{"formula": "K₈Ni₂Mo₃O₁₆", "sg": "P1", "xc": "r2SCAN+U", "volume [Å³ per atom]": 19.2}
{"formula": "PdIn₂I₈", "sg": "C2/m", "xc": "rev-vdW-DF2", "volume [Å³ per atom]": 41.5}
{"formula": "LiCu₅Be(BF₄)F₁₂", "sg": "P1̄", "xc": "r2SCAN+rVV10", "volume [Å³ per atom]": 10.8}
{"formula": "LiH", "sg": "Fm-3m", "case": "+0.8% uniaxial strain along [111]", "xc": "PBEsol+D3(BJ)", "volume [Å³ per atom]": 7.3, "measured": "unstrained LiH (Fm-3m): volume 8.16 Å³/atom (diffraction)"}
{"formula": "ordered Al₀.₂₅Ga₀.₇₅P", "sg": "P4̄3m", "xc": "DFT (PBEsol)", "volume [Å³ per atom]": 20.2}
{"formula": "LiTl₉Mn₃F₂₄", "sg": "R3m", "xc": "r2SCAN+U", "volume [Å³ per atom]": 16.8}
{"formula": "2H-SnS₂", "sg": "P3̄m1", "case": "(0001) plane strained biaxially by +1%", "xc": "r2SCAN+D3(BJ)", "volume [Å³ per atom]": 23.2}
{"formula": "Ti3Rh9Pt6H2", "sg": "C2", "xc": "DFT (r2SCAN)", "volume [Å³ per atom]": 13.3}
{"formula": "ordered In₀.₂₅Al₀.₇₅As", "sg": "R3m", "case": "(0001) plane strained biaxially by +0.8%", "xc": "SevenNet-l3i5 (machine-learned potential)", "volume [Å³ per atom]": 25.4}
{"formula": "Rb₂CrTiCl₆", "sg": "C2/m", "xc": "r2SCAN+U+rVV10", "volume [Å³ per atom]": 26.1}
{"formula": "Heusler LuNi₂Sn", "xc": "DFT-LDA", "volume [Å³ per atom]": 15.1, "measured": "volume 15.97 Å³/atom (diffraction)"}
{"formula": "γ-CuI", "sg": "F4̄3m", "xc": "DFT (PBE)", "volume [Å³ per atom]": 29.1, "measured": "volume 29.08 Å³/atom (diffraction)"}
{"formula": "ThCr2Si2-type BaPd2As2", "sg": "I4/mmm", "xc": "DFT (r2SCAN)", "volume [Å³ per atom]": 21.3}
{"formula": "Au₃SeBr", "sg": "R3m", "xc": "r2SCAN+D4", "volume [Å³ per atom]": 26.8}
{"formula": "ordered Mg₀.₅Zn₀.₅O", "sg": "P4̄m2", "case": "(100) plane strained biaxially by -2%", "xc": "PBE+rVV10L", "volume [Å³ per atom]": 11.9}
{"formula": "BaMg₂Bi₂", "sg": "P3̄m1", "xc": "DFT (r2SCAN)", "volume [Å³ per atom]": 34.2, "measured": "volume 33.63 Å³/atom (diffraction)"}
{"formula": "ScOF", "sg": "I4₁md", "xc": "hybrid DFT (HSE06)", "volume [Å³ per atom]": 13.9, "measured": "ScOF (P21/c): volume 11.46 Å³/atom (diffraction)"}
{"formula": "delafossite CuAlO₂", "sg": "R3̄m", "xc": "rigid-ion Morse (force field)", "volume [Å³ per atom]": 9.8, "measured": "volume 10.04 Å³/atom (diffraction)"}
{"formula": "ordered AlP₀.₅Sb₀.₅", "sg": "P4̄m2", "case": "under 2 GPa pressure", "xc": "PET-OMAD-S+D3(BJ) (machine-learned potential)", "volume [Å³ per atom]": 23.1}
{"formula": "ScAl", "sg": "P4/mmm", "xc": "DFT (r2SCAN)", "volume [Å³ per atom]": 19.4}
{"formula": "NiGa2Se4", "sg": "I4/m", "xc": "r2SCAN+rVV10", "volume [Å³ per atom]": 22.7}
{"formula": "antifluorite K₂Te", "xc": "PET-OMAD-S (machine-learned potential)", "volume [Å³ per atom]": 44.2, "measured": "volume 45.15 Å³/atom (diffraction)"}
{"formula": "ordered Sc₀.₅Ga₀.₅N", "sg": "R3m", "xc": "PET-OMat-S+D3(BJ) (machine-learned potential)", "volume [Å³ per atom]": 13.0}
{"formula": "CsLiMoO₄", "sg": "F4̄3m", "xc": "r2SCAN0", "volume [Å³ per atom]": 21.0}